cubic Li2Pd (space group Fm-3m) by DFT (r2SCAN) → enthalpy of formation -0.1 eV/atom
cubic La3SnB (space group Pm-3m) by r²SCAN+rVV10 → enthalpy of formation -0.5 eV/atom
rhombohedral MnSe2O7 (space group R-3) by r²SCAN+U → mean atomic volume 16 Å^3/atom
B1 LaS, +3% biaxial strain in the (001) plane by RPBE → ρ_0λ within the basal plane 12.79 10⁻¹⁶ Ω m², ρλ figure of merit for c-axis transport 11.02 10⁻¹⁶ Ω m², energy difference ΔE with respect to the unstrained lattice 25.70 meV atom⁻¹, average of the two in-plane principal stresses (tension taken as positive) 4.784 GPa
orthorhombic K2TiS3 (space group Cmcm) by DFT (r2SCAN) → ion-clamped dielectric constant 4.71, wavenumber of the lowest optical phonon at the Γ point 19 cm⁻¹, maximum phonon frequency ω_max at Γ (with NAC) 498 cm⁻¹
orthorhombic YRhSi (space group Pnma) by r²SCAN, for the best-conducting or the mean polarisation → energy of the lowest-lying plasmon mode for the most conducting or the mean polarization 16.37 eV
hexagonal MoB (space group P-6m2) by DFT (r2SCAN) → mean atomic volume 11 Å^3/atom; vs observed: MoB (I41/amd): volume 10.23 Å³/atom (diffraction)
skippenite (Bi2TeSe2) (space group R-3m) by r²SCAN+D4 → mean atomic volume 31 Å^3/atom; vs observed: volume 29.43 Å³/atom (diffraction)
defect chalcopyrite HgGa2Te4 (space group I-4) by DFT (PBEsol) → density ρ 6.440 g/cc, avg. NN distance r_NN 2.661 Å, cell length a 6.095 Å, lattice parameter c 11.80 Å, average distance from the Te site to its 3 nearest neighbors 2.699 Å; vs observed: density 6.42 g/cm³ (tetragonal defect chalcopyrite type, directly measured density), a = 6.025 Å (tetragonal defect chalcopyrite type)
cubic FeCoIr2 (space group Fm-3m) by DFT (r2SCAN) → mean atomic volume 13 Å^3/atom
cubic Na2O (space group Pn-3m), on the lattice of Ag2O by DFT (PBEsol) → elastic tensor component C11 47.19 GPa, elastic tensor component C12 67.63 GPa, elastic tensor component C44 7.86 GPa
InP, at 1.5 GPa by GLLB-SC → orientationally averaged effective hole mass (harmonic average) 0.190 mₑ; vs observed: InP (F-43m) at ambient pressure: hole mass 0.6 m_e (300 K)
Li3BaMg2Sb3 (space group P-4m2) by HSEsol → calculated band gap 0.7 eV
tetragonal PbSc2Zr2O6 (space group I4/mmm) by DFT (r2SCAN) → bandwidth of hyperbolic dispersion 1.25 eV, CIELAB chroma C*_ab 8, L* value 53, a* (redness/greenness) 3, CIELAB yellow-blue coordinate b* -8, minimum plasma frequency over polarization directions 0.04 eV
rhombohedral FrLaO2 (space group R-3m) by hybrid DFT (HSE06) → calculated E_g^dir 3.84 eV
beta-SnSe by rev-vdW-DF2 → magnetic moment 0.0 μB per atom
monoclinic HfNF (space group P2_1/c) by r²SCANh → magnetic moment 0.0 μB per atom
perovskite KTaO3, at 2 GPa by PET-OMAD-S (machine-learned potential) → Hill shear modulus 122.7 GPa, E_Hill 306.0 GPa, elastic tensor component C11 448.3 GPa, elastic tensor component C12 78.08 GPa, elastic tensor component C44 92.64 GPa, ν_H 0.247; vs observed: KTaO3 (Pm-3m) at ambient pressure: shear modulus 124 GPa, Young's modulus 316 GPa, C11 393.6 GPa, Poisson's ratio 0.27; KTaO3 (cubic perovskite, Pm-3m) at ambient pressure: C12 102.7 GPa (single crystal, Brillouin scattering), C44 99 GPa (single crystal, Brillouin scattering)
rock-salt ScP (space group Fm-3m) by DFT (PBEsol) → ν_H 0.231, longitudinal sound velocity v_l (polycrystalline) 7.493 km/s, polycrystalline transverse sound velocity 4.432 km/s, elastic Debye temperature θ_D 557.2 K
cubic ThTaN3 (space group Pm-3m) by hybrid DFT (HSE06) → calculated E_g^dir 0.88 eV
orthorhombic ZrSiN2F2 (010) (space group Fdd2), 9.8 Å film by DFT (PBEsol) → CBM depth below vacuum 3.3 eV
rhombohedral Tl2O (space group R-3m) by r²SCAN+rVV10 → magnetic moment 0.0 μB per atom
tetragonal NiZnSb (space group P4/nmm), no spin by DFT (r2SCAN) → enthalpy of formation -0.2 eV/atom
monoclinic K2Cu2HfSe4 (space group C2/m) by DFT (r2SCAN) → density ρ 5.56 g/cc, E_hull (compound itself excluded from the hull) 1 meV atom⁻¹, cohesive energy (E_coh) 4.03 eV/atom